NaLuSb2O6 (R3) by r²SCAN (remark: doubtful: two programs disagree under PBEsol) → average volume per atom 14.5 Å^3/atom
cubic YNi7O12 (Im-3) by r²SCAN+U → average volume per atom 9.3 Å^3/atom
cubic Sc2RuCu (Fm-3m) by GGA-PBEsol → average volume per atom 16.1 Å^3/atom
Si9C7 (R3m), at 0.5 GPa by rev-vdW-DF2 → average volume per atom 11.6 Å^3/atom
In0.933B0.067As (F-43m), disordered solid solution by r²SCAN+rVV10 → average volume per atom 26.9 Å^3/atom
AuHf4S8 (F-43m) by r²SCAN → average volume per atom 22.3 Å^3/atom
orthorhombic YGaN2 (Pbca) by r²SCAN → average volume per atom 13.1 Å^3/atom
cubic Y2Bi2O7 (Fd-3m) by r²SCAN → average volume per atom 14.4 Å^3/atom
monoclinic LaScP2O2N4 (C2/c) by HSE06 → average volume per atom 11.9 Å^3/atom
tetragonal Mn2NiIn3 (P4/mmm), (110)-plane biaxial strain: +1% by GGA-PBEsol → average volume per atom 16.2 Å^3/atom
tetragonal P2O2Te (I4/mmm) by GGA-PBEsol → average volume per atom 13.8 Å^3/atom
tetragonal ordered Zr0.5Ti0.5O2 (I-4m2), (1+1) SL by PBEsol+U → average volume per atom 13.0 Å^3/atom
cubic Ba2CdSeO6 (Fm-3m) by vdW-DF-cx → average volume per atom 14.0 Å^3/atom
RhCo3Ag3Pt (P-4m2) by GGA-PBEsol → average volume per atom 13.8 Å^3/atom
Hf3Zn2Ga2 (Immm) by r²SCAN → average volume per atom 17.5 Å^3/atom
RbTl4F5 (I4/m) by r²SCAN → average volume per atom 21.8 Å^3/atom
Al3N2Sb (P3m1) by LDA → average volume per atom 14.8 Å^3/atom
stannite Cu2HgSnSe4, uniaxial strain ∥ [110]: +1.5% by HISS → average volume per atom 24.7 Å^3/atom; vs measured: unstrained Cu2HgSnSe4 (I-42m): volume = 24.25 Å³/atom (diffraction)
trigonal RbLi2ErCl6 (P312) by r²SCAN+rVV10 → average volume per atom 28.1 Å^3/atom
trigonal ZnO (zinc oxide) (P3m1), (0001)-plane biaxial strain: -2.4% by r²SCAN → average volume per atom 11.5 Å^3/atom; vs measured: unstrained ZnO (P63mc): volume = 11.90 Å³/atom (298 K, diffraction)
Sc6As3TeSe2 (C2/m) by GGA-PBEsol → average volume per atom 20.6 Å^3/atom
cubic RbK2P (Fm-3m) by r²SCAN+rVV10 → average volume per atom 31.0 Å^3/atom
L12 TaCo3 (Pm-3m) by r²SCAN → average volume per atom 11.8 Å^3/atom; vs measured: volume = 12.36 Å³/atom (diffraction)
trigonal ordered HfSe0.75S1.25 (P3m1) by rVV10 → average volume per atom 23.9 Å^3/atom